crystal  space group  case  lab value  functional  remark  result
cubic Li3Sb(100) covered by tetragonal In(001), coincidence cell 2  -  -  -  r²SCAN+rVV10  -  shortest distance across 2.84 Å; interface dipole 1.55 eV
MoV4  I4/m, No. 87  -  -  MACE-MPA-0 (machine-learned potential)  -  volume 13.9 Å³ per atom
In18GeSb6S35  Pm, No. 6  -  -  HSEsol  -  calculated band gap with spin-orbit coupling 0.51 eV; density 4.76 g/cm³; energy above competing phases 78 meV/atom
Y2Cu2Ga  C2/c, No. 15  -  -  DFT-r2SCAN  -  field gradient Vzz (Y) 5.29 ×10²¹ V/m²; field gradient's asymmetry (Y) 0.59; field gradient Vzz (Cu) 4.60 ×10²¹ V/m²; field gradient's asymmetry (Cu) 0.20; quadrupole coupling size (Cu) 24.5 MHz; highest NQR line (Cu) 12.3 MHz
NaAgXeO2  P-1, No. 2  -  -  DFT-r2SCAN  -  net moment 0.00 μB per atom
Cd2TeSe  P-4m2, No. 115  Eu_{Cd}  -  r²SCAN+rVV10 with HSE06 band edges  -  unpaired electrons (charge +1) 6; unpaired electrons (charge 0) 7
CoIr3  Pmmm  -  -  DFT-r2SCAN  -  shear modulus 189 GPa; Young's modulus 474 GPa; Poisson ratio 0.25; density 19.6 g/cm³; hydrostatic bulk modulus 320 GPa; universal anisotropy index 0.44
Sc3Ir4P4  Immm, No. 71  -  -  DFT-r2SCAN  -  reflectance (450 nm) 46 %; reflectance (550 nm) 43 %; reflectance (633 nm) 41 %; reflectance (650 nm) 42 %
Zr2S  P6_3/mmc, No. 194  +0.75% uniaxial strain along [0001]  -  DFT-HSE06  -  lowest optical phonon at the zone centre (negative if imaginary) 87.95 cm⁻¹
IrSbTe  P213  Te vacancy  -  r²SCAN with HSE06 band edges  further charges may be stable  transition level above valence band (+2/+1) 0.44 eV; transition level below conduction band (+2/+1) 0.82 eV; transition level above valence band (+1/0) 0.55 eV; transition level below conduction band (+1/0) 0.71 eV
AgInSiS4  I-4, No. 82  -  -  DFT-r2SCAN  -  vibrational free energy (50 K) 42 meV/atom; vibrational free energy (100 K) 37 meV/atom; vibrational free energy (200 K) 18 meV/atom; vibrational free energy (298 K) -10 meV/atom; vibrational free energy (600 K) -137 meV/atom; vibrational free energy (1000 K) -363 meV/atom
MgGeO3 ilmenite  -  -  MgGeO3 (Pbca): optical gap = 5.68 eV (polycrystal, 295 K, diffuse reflectance)  r²SCAN+D3(BJ)  -  calculated band gap 4.96 eV
AgCu3Al6  P3m1, No. 156  Pb_{Al} (site 2 of 6), 1 in 18  -  DFT-HSE06  -  density of states within about 0.4 eV of the Fermi level 0.256 states/eV per atom
CuAu-ordered CuInS2  P-4m2, No. 115  -  -  DFT-r2SCAN  -  elastic constant (C11) 124 GPa; elastic constant (C12) 38.7 GPa; elastic constant (C13) 62.6 GPa; elastic constant (C33) 94.5 GPa; elastic constant (C44) 36.5 GPa; elastic constant (C66) 15.2 GPa
Rb2PdF6  Fm-3m, No. 225  -  -  DFT-r2SCAN  -  bulk over shear modulus 2.09; longitudinal sound speed 2.80 km/s; transverse sound speed 1.52 km/s; mean sound speed 1.69 km/s; Debye temperature 195 K; minimum lattice thermal conductivity 0.49 W/(m K)
Hf2ON2  P1  -  -  DFT-r2SCAN  -  electron mass (at 16° from [101]) 0.67 m_e; electron mass (at 8° from [1−1−1]) 0.69 m_e; electron mass (at 19° from [110]) 0.72 m_e
NaW2O2F9  P2/c, No. 13  -  -  r²SCAN+rVV10  -  calculated least direct gap with spin-orbit coupling 4.66 eV
kappa-Ga2O3  -  at 300 K  -  DFT-r2SCAN  -  cubic forces at classical thermal displacements percent of harmonic 14; four phonon percent of heat carrying phonons scattering 21; tunnelling percent of conductivity 28
PdAu2Bi6  P2_1/c, No. 14  -  -  r²SCAN+rVV10  -  states at the Fermi level 0.48 per eV per atom
CuIn2AsS2 (101)  I-4m2, No. 119  top layer S, then In and, on the other side, top layer In, then As  -  DFT-r2SCAN  -  mean surface energy 0.57 J/m²; mean tensile surface stress averaged over directions 0.2 N/m
Bi2TiO5  Cmc2_1, No. 36  -  -  DFT-r2SCAN  -  elastic constant (C44) 35.6 GPa; elastic constant (C55) 35.8 GPa; elastic constant (C66) 58.4 GPa
ScBC  P63/mmc  -  -  DFT-r2SCAN  -  shear modulus 225 GPa; Young's modulus 510 GPa
Ba3Sn2Bi2  C2/m  -  -  r²SCAN+rVV10  -  wavelength (dip in reflectance) 420 nm; reflectance (dip in reflectance) 40 %
BaSr2IrO6  P2_1/c, No. 14  -  -  DFT-r2SCAN  -  net moment 0.00 μB per atom